Computed values

Compound & Symmetry & Case & Theory & Calculated band gap E$_{g}$ [eV] & experiment \\
\hline
SrCd6Zn2Ag2 & Amm2 & - & optB86b-vdW & 0.00 & - \\
Co$_{3}$La$_{2}$SrO$_{9}$ & C2/c & - & hybrid DFT (HSE06) & 0.22 & - \\
Y2SSeH2 & P-3m1 & - & DFT-PBEsol & 1.79 & - \\
LaH$_{2}$I & R$\bar{3}$m & - & HSE06+D3(BJ) & 3.03 & - \\
Ba$_{2}$SiS$_{4}$ & Pnma & - & hybrid DFT (HSE06) & 4.08 & - \\
ordered In$_{0.5}$Al$_{0.5}$Sb & P$\bar{4}$m2 & external pressure of 1 GPa & M06-SX & 1.47 & - \\
PdAuSn4 & P4/mmm & - & HISS+SOC & 0.00 & - \\
PdNbTa$_{2}$ & P4/mmm & - & DFT (r2SCAN) & 0.00 & - \\
In$_{2}$SeCl$_{4}$ & I4/mmm & - & B1WC & 2.45 & - \\
U$_{2}$CrLi$_{3}$S$_{6}$ & P$\bar{1}$ & - & hybrid DFT (HSE06) & 0.71 & - \\
D019 Co$_{3}$W & P6$_{3}$/mmc & (0001)-plane biaxial strain: -2.4% & hybrid DFT (HSE06) & 0.00 & - \\
Al$_{5}$Ga$_{2}$P$_{4}$Sb$_{3}$ & R3m & (11$\bar{2}$0)-plane biaxial strain: +3% & hybrid DFT (HSE06) & 0.21 & - \\
Ca2Ti2SnSiO10 & C2 & +0.75% biaxial strain in the (010) plane & DSH & 5.78 & - \\
NaO & Cmce & (110)-oriented surface, 10.7 Å thick film & DFT (r2SCAN) & 2.53 & - \\
V$_{3}$S$_{4}$ & C2/m & - & DFT (r2SCAN) & 0.00 & - \\
PuNpY$_{2}$O$_{8}$ & Pmmm & - & DFT (r2SCAN) & 0.20 & - \\
C$_{22}$H$_{14}$ & P2$_{1}$ & - & hybrid DFT (HSE06) & 2.97 & optical gap 3.2 eV (20 K, transmission EELS) \\
Ni$_{2}$ZnAgF$_{8}$ & C2/m & - & hybrid DFT (HSE06) & 2.31 & - \\
Ba$_{4}$SbTe$_{2}$I & F222 & - & hybrid DFT (HSE06) & 0.89 & - \\
Al$_{2}$CoBr$_{8}$ & C2/m & - & r2SCAN+U+rVV10 & 2.74 & - \\
HfGe$_{2}$ & Fddd & in the TiGe$_{2}$ lattice & hybrid DFT (HSE06) & 0.00 & unstrained HfGe2 (Cmcm): band gap 0 eV (a metal, no gap) \\
Bi$_{2}$W$_{3}$O$_{16}$Te$_{2}$ & C2/c & - & hybrid DFT (HSE06) & 4.21 & - \\
ordered Zn$_{0.4}$Hg$_{0.6}$Se$_{0.2}$Te$_{0.8}$ & Immm & - & hybrid DFT (HSE06) & 0.00 & - \\
BiKO$_{2}$ & C2/c & - & hybrid DFT (HSE06) & 2.62 & - \\
CaSiP$_{2}$ & I$\bar{4}$2d & - & hybrid DFT (HSE06) & 2.05 & - \\
BaLi$_{2}$I$_{4}$ & C2/m & - & LC-ωPBE & 9.87 & - \\
Al$_{5}$P$_{2}$As$_{2}$Bi & R3m & - & r2SCAN-L & 0.00 & - \\
ordered In$_{0.25}$Al$_{0.75}$P$_{0.5}$As$_{0.5}$ & Amm2 & +3.6% uniaxial deformation along [100], cell otherwise fixed & AK13 & 2.37 & - \\
Sn$_{2}$AuNb & P1 & - & DFT (r2SCAN) & 0.00 & - \\
Ag$_{4}$ScLa$_{5}$ & P4/mmm & - & DFT (r2SCAN) & 0.00 & - \\
NbNaOBr$_{4}$ & C2 & - & hybrid DFT (HSE06) & 2.56 & - \\
Mg3Ga4O9 & C2/m & - & hybrid DFT (HSE06) & 3.96 & - \\